| Crystal | Symmetry | System | Theory | Remark | Result | experimental value |
|---|---|---|---|---|---|---|
| InBP2 | P3m1 | -1.5% biaxial strain in the (0001) plane | r2SCAN | - | theoretical band-gap energy 0.00 eV | - |
| BaSbSe2F | P-1 | temp. 300 K | r²SCAN+rVV10 | - | frequency below which phonons contribute 50% of κL in 100 nm grains 40 1/cm; frequency below which phonons contribute 90% of κL in 100 nm grains 198 1/cm | - |
| LiTl4Br3I2 | C2/m | - | PET-MAD-S 1.6 (machine-learned potential) | - | lowest optical phonon frequency at Γ (imaginary shown as negative) -121.7 1/cm | - |
| InBi2 | P21/m | - | r²SCAN+rVV10 | - | reflectance at a wavelength of 450 nm 64 %; reflectance at a wavelength of 550 nm 67 %; reflectance at a wavelength of 633 nm 67 %; reflectance at a wavelength of 650 nm 66 % | - |
| afwillite (Ca3Si2O6(OH)2·2H2O) | - | - | r²SCAN shifted to the HSE06 gap | - | n(0) 1.62; ε∞ 2.61; refractive index n (λ = 589 nm) 1.63; birefringence in the long-wavelength limit 0.015; optical anisotropy Δn (589 nm) 0.015; Abbe value 70 | refractive index = 1.62 (afwillite, powder, mean index) |
| Ba8BiSb3Br4 | R-3m | - | r²SCAN+rVV10 | - | formation energy per atom -1.77 eV atom⁻¹ | - |
| amorphous Si54La40Zr6 oxide | - | - | r²SCAN+rVV10 | a learned potential made the glass | Cahill-Pohl lower limit to the thermal conductivity at 300 K 0.87 W/mK; Cahill–Pohl κ_min(T → ∞) 0.96 W/mK; longitudinal elastic wave speed 4.90 km s⁻¹; transverse sound velocity vt 2.62 km s⁻¹ | - |
| Cu3SbS4 | P-43m | - | r2SCAN | - | cell volume per atom 19.4 Å³/atom | Cu3SbS4 (I-42m): volume = 19.49 Å³/atom (diffraction) |
| KInTe2(110) grown on InSiTe3(0001) | - | - | r²SCAN+rVV10 | - | work per unit area to separate the interface into two free surfaces 0.223 J/m^2; minimum distance across the interface d_min 3.62 angstrom; interface dipole barrier -1.14 eV | - |
| Al2O3 | P21/c | P_{O} (site 1 of 3), 4.17% P-doped | HISS | doubtful | theoretical width of the largest electronic gap close to EF 2.042 eV | undoped Al2O3 (phase not stated): band gap = 8.7 eV (approximate value) |
| YGaH6 | Fm-3m | - | HSE06+BSE | - | binding energy E_bind of the lowest momentum-direct exciton 0.836 eV; first bright exciton energy EX 3.203 eV; RI at 589 nm (incl. excitons) 2.389 | - |
| TiAu4 | Immm | - | r2SCAN | - | ρλ product along the least favorable axis 21.3 ×10⁻¹⁶ Ω m²; transport spin polarization -20 % | - |